In the lab, Co2FeSi (Fm-3m) shows a = 5.64 Å (L2_1 Heusler, powder X-ray diffraction). According to r2SCANh, Co2FeSi (Fm-3m) has a lattice constant a of 5.595 Å.

When BaZnAsF (P4/nmm) is measured, a = 4.238, c = 9.528 Å (tetragonal ZrCuSiAs-type, 300 K, powder XRD). According to DFT-PBEsol, BaZnAsF (P4/nmm) has a lattice constant a of 4.196 Å, a lattice constant c of 9.399 Å, a density of 5.953 g/cm³ and a mean distance to the nearest neighbour of 2.589 Å.

At the DFT-r2SCAN level, CsSrH2F (P4/mmm) ((001)-plane biaxial strain: +1%) shows a lattice constant a of 4.895 Å, a lattice constant c of 4.754 Å, a density of 3.521 g/cm³, a mean distance to the nearest neighbour of 2.612 Å, a shortest distance from F to its first shell of neighbours of 2.377 Å and a longest distance from F to its first shell of neighbours of 2.377 Å.

In the lab, RbH2PO4 (I-42d) shows a = 7.58, c = 7.28 Å (H2_2 (KH2PO4 type)). According to DFT-r2SCAN, RbH2PO4 (I-42d) has a lattice constant a of 7.566 Å and a lattice constant c of 7.267 Å.

According to DFT-HSE06, Rb2HfCl4Br2 (I4/mmm) has a lattice constant a of 7.439 Å, a lattice constant c of 10.66 Å, a density of 3.664 g/cm³, a mean distance to the nearest neighbour of 2.770 Å and a mean distance from Rb to its 12 nearest neighbours of 3.740 Å.

At the DFT-r2SCAN level, MgRh2Al (Fm-3m) shows a lattice constant a of 6.042 Å.

According to DFT-r2SCAN, MoPd4Ag (Pmmm) ((010)-plane biaxial strain: +2.4%) has a lattice constant a of 2.831 Å, a lattice constant b of 3.883 Å, a lattice constant c of 8.499 Å, a density of 11.19 g/cm³, a mean distance to the nearest neighbour of 2.732 Å and a shortest distance from Mo to its first shell of neighbours of 2.725 Å.

At the DFT-HSE06 level, YHOSe (P21/m) ((001)-plane biaxial strain: -1.5%) shows a lattice constant a of 5.613 Å, a lattice constant b of 3.939 Å, a lattice constant c of 6.501 Å, a density of 4.660 g/cm³, a mean distance to the nearest neighbour of 1.763 Å and a shortest distance from Se to its first shell of neighbours of 2.775 Å.

At the DFT-r2SCAN level, an Ag dopant on a Ca site in CaTi2O4 (Cmcm) (on 1 of 6 sublattice sites) shows a lattice constant a of 3.056 Å, a lattice constant b of 9.718 Å, a lattice constant c of 10.06 Å, a mean distance from the doped site to its 6 nearest neighbours of 2.433 Å and a change in volume per atom of -0.058 %.

In experiments on Ba2In2Se5 (Pbca), a = 12.225, b = 13.657, c = 13.182 Å (diffraction, on the paper's own axes). At the DFT (LDA) level, Ba2In2Se5 (Pbca) shows a lattice constant a of 12.061 Å, a lattice constant b of 13.350 Å and a lattice constant c of 12.921 Å.

According to DFT-PBEsol, a Mn dopant on a Sn site (site 2 of 2) in FeSn2 (Fmmm) (on 1 of 24 sublattice sites) has a lattice constant a of 5.213 Å, a lattice constant b of 9.117 Å, a lattice constant c of 9.063 Å, a mean distance from the doped site to its 15 nearest neighbours of 3.090 Å and a change in volume per atom of -1.061 %.

According to DFT-r2SCAN, Y3Ir2RhZn3 (P-62m) has a lattice constant a of 7.102 Å and a lattice constant c of 3.886 Å.

At the DFT-r2SCAN level, SiGe (Pmma) (+1.5% biaxial strain in the (010) plane) shows a lattice constant a of 3.980 Å, a lattice constant b of 3.902 Å, a lattice constant c of 5.627 Å, a density of 3.828 g/cm³, a mean distance to the nearest neighbour of 2.404 Å and a shortest distance from Si to its first shell of neighbours of 2.397 Å.

According to DFT-r2SCAN, ZrTi2Te4 (C2/m) has a lattice constant a of 14.74 Å, a lattice constant b of 3.888 Å, a lattice constant c of 7.179 Å, a density of 6.432 g/cm³, a mean distance to the nearest neighbour of 2.803 Å and a β of the conventional cell of 119.0 °.

According to DFT-r2SCAN, an As dopant on a Pd site in PdSe2 (Pa-3) (on 1 of 8 sublattice sites) has a lattice constant a of 6.287 Å, a mean distance from the doped site to its 6 nearest neighbours of 2.760 Å and a change in volume per atom of 2.428 %.

In experiments on NbN (Fm-3m), a = 4.389 Å (powder). According to r2SCAN-L, NbN (Fm-3m) has a lattice constant a of 4.420 Å.